Computed values

Zn2YBaGe2 [P6_3/mmc, hexagonal] was studied in r2SCAN, where its bulk modulus equals 62 GPa.
Co4CuFeSc2C2 [I4/mmm, tetragonal] (at 4 GPa) was studied in r2SCAN, where its lowest optical phonon at the zone centre (negative if imaginary) equals 75.74 cm⁻¹.
Within SevenNet-0 (machine-learned potential), Sr2Li3NaO4 [Cm, monoclinic] is found to have a volume of 13.3 Å³ per atom.
Zn on the Te site in ZnMgTe2 [P-4m2, tetragonal] was studied in r2SCAN+rVV10 with HSE06 band edges, where its transition level above valence band (+2/+1) equals 0.90 eV, its transition level below conduction band (+2/+1) equals 1.64 eV, its transition level above valence band (+1/0) equals 1.23 eV, its transition level below conduction band (+1/0) equals 1.31 eV, its transition level above valence band (0/-1) equals 1.79 eV and its transition level below conduction band (0/-1) equals 0.75 eV.
AlAuPtTi [F-43m, cubic] was studied in r2SCAN, where its states at the Fermi level equals 0.60 per eV per atom.
PtFeBa2O6 [R-3m, rhombohedral] was studied in r2SCAN+U, where its states at the Fermi level equals 0.33 per eV per atom.
brownmillerite In2Ba2O5 was studied in r2SCAN, where its density equals 6.33 g/cm³, its energy above competing phases equals 1 meV/atom and its cohesive energy equals 4.88 eV/atom.
ZrCr2Ba3O9 [C2, monoclinic] was studied in r2SCAN+U, where its electron mass (along b) equals 10 m_e and its electron mass (along a) equals 22 m_e.
Cs2LaBiS4 [P2/m] was studied in r2SCAN+rVV10, where its quadrupole coupling size (Bi) equals 35.8 MHz and its highest NQR line (Bi) equals 5.80 MHz.
ZnTe [P6_3mc, hexagonal] (at 2 GPa) was studied in r2SCAN, where its lowest optical phonon at the zone centre (negative if imaginary) equals 26.53 cm⁻¹.
Within r2SCAN+U+rVV10, C6H12MnO14P2 [P-1] is found to have a shear modulus of 14.4 GPa, a Young's modulus of 36.0 GPa, a Poisson ratio of 0.25, a density of 2.18 g/cm³, a hydrostatic bulk modulus of 20.2 GPa and a universal anisotropy index of 3.1.
Rb2KVS4 [Pmmn] was studied in HSE06, where its calculated band gap equals 2.31 eV.
MnMgSe2 [R3m, rhombohedral] (at 300 K) was studied in r2SCAN+rVV10, where its lattice thermal conductivity (a) equals 12 W/(m K), its lattice thermal conductivity (b) equals 12 W/(m K) and its lattice thermal conductivity (c) equals 12 W/(m K).
Within r2SCAN+rVV10, double-layer CrGeTe3 (remark: this method failed a lab check: work of separation) is found to have a work of separation of 0.282 J/m².
Pt3Ni2Mn3 [Immm, orthorhombic] was studied in r2SCAN, where its bulk modulus equals 187 GPa.
Within r2SCAN, Ca2Au2GaAl3 [Cm] is found to have a formation energy of -0.62 eV per atom.
Within PBEsol, TaHf2Si2(3 1 0) surface [P4/mbm, tetragonal] is found to have a surface energy of 2.69 J/m².
Within r2SCAN, monoclinic Al2SrSi2O8 [C2/c, monoclinic] (at 300 K) is found to have a lattice thermal conductivity within one 100 nm grain (a) of 1.7 W/(m K), a lattice thermal conductivity within one 100 nm grain (b) of 1.4 W/(m K) and a lattice thermal conductivity within one 100 nm grain (c) of 1.5 W/(m K).
When La3Te4 (I-43d) is measured, the Debye temperature is 205 K (calorimetric, low-temperature heat capacity). Within MS2, Th3P4-type La3Te4 is found to have a longitudinal speed of sound of 3.65 km/s, a transverse speed of sound of 1.99 km/s and a Debye temperature of 209 K.
Within r2SCAN, TiYGe [I4/mmm, tetragonal] is found to have a shear modulus of 60.5 GPa, a Young's modulus of 148 GPa, a Poisson ratio of 0.23, a density of 5.47 g/cm³, a hydrostatic bulk modulus of 90.2 GPa and a universal anisotropy index of 0.46.
Within PBEsol, InPd2AgAu [R3m, rhombohedral] is found to have a density of states within about 0.2 eV of the Fermi level of 0.434 states/eV per atom.
Within r2SCAN+rVV10, F-43m CuI(110) on C2/m Ga2O3(100), fit 2 is found to have a work of separation of 0.145 J/m², a shortest distance across of 2.03 Å and an interface dipole of 0.716 eV.
SnTa(PO4)3 [R3c] was studied in r2SCAN, where its mean electronic permittivity equals 2.85.
Within r2SCAN+U, V2MnRb2O6Cl2 [Iba2, orthorhombic] is found to have a largest spin moment within a sphere of 4.10 μB and a best other order less best altermagnet of -9.8 meV per magnetic atom.